DFT results

Q: What does r2SCAN+rVV10 give for LaTiAs<sub>2</sub> (Pbcm, No. 57) (non-spin-polarized)?
A: The atomic volume is 24 A^3/atom.

Q: What does HSE06 give for Zn<sub>2</sub>WO<sub>4</sub> (Imm2, No. 44) (wavelength: 248)?
A: The n(248 nm, HSE06) is 2.69 and the Δn at 248 nm (HSE06 bands) is 0.499.

Q: What does r2SCAN+U give for gamma-Fe<sub>2</sub>WO<sub>6</sub> (calculated at 600 K)?
A: The phononic part of the thermal conductivity is 2.7 W/(m·K), the isotopically pure κ<sub>ph</sub> is 2.7 W/(m·K), the lattice thermal conductivity at a grain size of 100 nm is 2.4 W/(m·K), the phonon thermal diffusivity is 0.75 mm²/s, the isochoric volumetric heat capacity is 3.60 MJ/(m³ K) and the heat-capacity-weighted anharmonic linewidth-to-frequency ratio in percent is 6.0.

Q: What does DD-PBE0 give for Mg<sub>2</sub>CdSe<sub>3</sub> (Cc, No. 9)?
A: The calculated electronic band gap is 3.2 eV.

Task: estimate the r2SCAN result for RbBS<sub>3</sub> (P2<sub>1</sub>/c, No. 14) (calculated at 300 K).
Answer: median speed of heat-carrying phonons along the highest-κ direction 1.8 km/s and median lifetime of the phonons responsible for heat conduction along the easiest heat-flow direction 1.9 ps

Q: What does r2SCAN+rVV10 give for BaCdSb<sub>2</sub> (I4/mmm, No. 139)?
A: The interband contribution to ε<sub>2</sub> at 3 eV is 17 and the interband contribution to ε<sub>2</sub> at 5 eV is 8.6.

Task: estimate the LDA result for Mg<sub>7</sub>Zn (Fm-3m, No. 225).
Answer: lowest Γ-point phonon frequency excluding acoustic modes (imaginary reported as negative) 70.91 1/cm

Task: estimate the r2SCAN result for the Mg<sub>3</sub>Rh<sub>4</sub>Sb (0001) surface (R-3m, No. 166) (terminated by Rh over Sb).
Answer: vacuum work function 4.7 eV

Task: estimate the r2SCAN result for Sc<sub>5</sub>HfC<sub>4</sub> (C2/m, No. 12).
Answer: ρ<sub>calc</sub> 4.82 g/cm³, E<sub>compound</sub> − E<sub>competing</sub> phases 21 meV/atom, cohesion energy 6.38 eV atom⁻¹ and Fermi-level density of states 0.19 per eV per atom

Task: estimate the r2SCAN result for FeCo6Pt12 (R-3).
Answer: absolute value of the spin moment μ<sub>S</sub> at the Fe site (SOC included) 3.41 μ_B, absolute value of the spin moment μ<sub>S</sub> at the Co site (SOC included) 2.21 μ_B, absolute value of the spin moment μ<sub>S</sub> at the Pt site (SOC included) 0.33 μ_B and net μ<sub>spin</sub> (SOC) 19.55 μB per formula unit

Task: estimate the r2SCAN result for La<sub>3</sub>Mg<sub>4</sub>Cu<sub>4</sub> (Immm, No. 71).
Answer: reflectance (λ = 450 nm) 60 %, reflectance (λ = 550 nm) 66 %, reflectance (λ = 633 nm) 68 % and reflectance (λ = 650 nm) 67 %

Q: What does BEEF-vdW give for Lu<sub>2</sub>GeO<sub>2</sub> (I4/mmm, No. 139)?
A: The average DOS within approximately ±0.2 eV of the Fermi level is 0.359 states/eV per atom.

Q: What does r2SCAN give for CrFe<sub>3</sub>B<sub>2</sub> (Fmm2, No. 42)?
A: The normalized volume derivative of the magnetic moment, (V/M)(dM/dV) is 1.41 and the inverse volume compressibility is 229 GPa.

Q: What does PBEsol give for SrCa<sub>4</sub>Mg (P4/mmm, No. 123)?
A: The lowest Γ-point phonon frequency excluding acoustic modes (imaginary reported as negative) is 59.47 1/cm, the e-ph resistivity at room temperature (I ∥ ab) is 20.73 μΩ·cm, the c-axis resistivity due to electron-phonon scattering at room temperature is 28.22 μΩ·cm, the λ is 0.189 and the electronic mean free path at room temperature is 8.608 nm.

Q: What does r2SCAN give for Sc<sub>2</sub>Cu<sub>4</sub>Be<sub>3</sub> (Fmmm, No. 69)?
A: The plasma energy is 4.65 eV, the RMS Fermi velocity is 4.53 ×10⁵ m/s, the ρ<sub>0λ</sub> product is 11.2 ×10⁻¹⁶ Ω m², the lowest Drude plasma frequency is 4.43 eV, the maximum plasma energy ħω_p is 4.83 eV and the figure of merit ρλ along the optimal transport axis is 10.2 ×10⁻¹⁶ Ω m².

Q: What does HSE06 give for RbTaOI4 (C2)?
A: The calculated electronic band gap is 1.8 eV.

Q: What does r2SCAN give for copper(II) tantalate (P-1, No. 2) (calculated at 300 K)?
A: The 50% thermal conductivity accumulation frequency at 100 nm grain size is 83 1/cm and the 90% thermal conductivity accumulation frequency at 100 nm grain size is 302 1/cm.

Task: estimate the PBEsol result for Lu<sub>3</sub>ScB<sub>8</sub> (P6/mmm, No. 191).
Answer: elastic stiffness coefficient c<sub>33</sub> 363.9 GPa, elastic stiffness coefficient c<sub>44</sub> 189.5 GPa, energy of mixing ΔE<sub>mix</sub> (reference states: ScB<sub>2</sub> and LuB<sub>2</sub>, both in space group P6/mmm) 5.599 meV/atom, ν<sub>VRH</sub> 0.128, polycrystalline P-wave velocity 7.178 km/s and polycrystalline transverse sound velocity 4.690 km/s

Task: estimate the r2SCAN+rVV10 with HSE06 band edges result for Bi<sub>2</sub>Al<sub>4</sub>O<sub>9</sub> (100) (Pbam) on a Ca<sub>3</sub>PN (110) (Pm-3m) substrate.
Answer: band offset VBM(film) − VBM(substrate) -3.10 eV and band offset CBM(film) − CBM(substrate) -0.86 eV

Q: What does r2SCAN with HSE06 band edges give for F substituting for O (F<sub>O</sub>) in BaSr<sub>3</sub>O<sub>4</sub> (Cmmm, No. 65) (Wyckoff position 4h (0.26, 0, 0.5), at the chemical potential limit most favourable to the defect)?
A: The energy of formation for net charge +1 with the electron chemical potential at the VBM is -3.18 eV and the energy of formation for net charge 0 with the electron chemical potential at the VBM is 0.98 eV.

Task: estimate the r2SCAN result for YIrSi (P2<sub>1</sub>/c, No. 14).
Answer: reflectance (λ = 450 nm) 46 %, reflectance (λ = 550 nm) 48 %, reflectance (λ = 633 nm) 51 % and reflectance (λ = 650 nm) 51 %

Q: What does at 0 K, r2SCAN+rVV10 give for Y<sub>4</sub>O<sub>4</sub>S<sub>3</sub> (Amm2, No. 38)?
A: The largest clamped electro-optic coefficient is 2.83 pm/V, the maximum clamped electro-optic figure of merit n³r is 54.0 pm/V and the maximum clamped electro-optic figure of merit n³r/ε (ε along the field) is 5.11 pm/V.

Task: estimate the r2SCAN result for Ca<sub>2</sub>Rh<sub>3</sub>As (R-3m, No. 166).
Answer: interband contribution to ε<sub>2</sub> at 3 eV 8.5 and interband contribution to ε<sub>2</sub> at 5 eV 8.1

Task: estimate the r2SCAN+rVV10 result for amorphous 38.5Ta<sub>2</sub>O<sub>5</sub>·46.2TiO<sub>2</sub>·15.4Bi<sub>2</sub>O<sub>3</sub> (remark: a learned potential made the glass; this method failed its lab check; its conductivities tend to be low).
Answer: Allen-Feldman thermal conductivity at 600 K 0.863 W/(m·K)

Q: What does HSE06 give for TaPt<sub>2</sub> (Immm, No. 71) (at 3 GPa)?
A: The atomic volume is 16 A^3/atom.
In experiments on TaPt2 (Cmcm) at ambient pressure, the volume is 15.90 Å³/atom (diffraction).

Task: estimate the r2SCAN result for Cu<sub>2</sub>CdGeSe<sub>2</sub>S<sub>2</sub> (C2, No. 5).
Answer: bulk elastic modulus 70 GPa

Task: estimate the r2SCAN result for Mg<sub>2</sub>CdZnO<sub>4</sub> (I-42m, No. 121).
Answer: mean Bader atomic volume of magnesium 5.1 Å^3, mean Bader atomic volume of cadmium 17.0 Å^3, mean Bader atomic volume of zinc 10.9 Å^3 and mean Bader atomic volume of oxygen 16.0 Å^3

Q: What does r2SCAN give for LaHfTaIr<sub>2</sub> (I-4m2, No. 119)?
A: The unscreened intraband plasma energy is 4.06 eV, the lowest bare plasma energy over all polarisations is 3.03 eV, the ħω of the lowest plasmon is 13.99 eV, the solar-weighted absorptance of an optically thick sample is 47 %, the T<sub>vis</sub> of a 10 nm film is 24 % and the width of the hyperbolic region is 0.00 eV.

Task: estimate the r2SCAN result for Ag2 F6 Ru1 (P4₂/mnm).
Answer: magnetization 0.17 T

Task: estimate the HSE06 result for Pd3As2 (Ibam).
Answer: calculated electronic band gap 0.0 eV

Q: What does r2SCAN+U give for Ba2VO3F (Pmmn)?
A: The atomic volume is 16 A^3/atom.

Task: estimate the r2SCAN result for V3Mn (Cmmm).
Answer: atomic volume 12 A^3/atom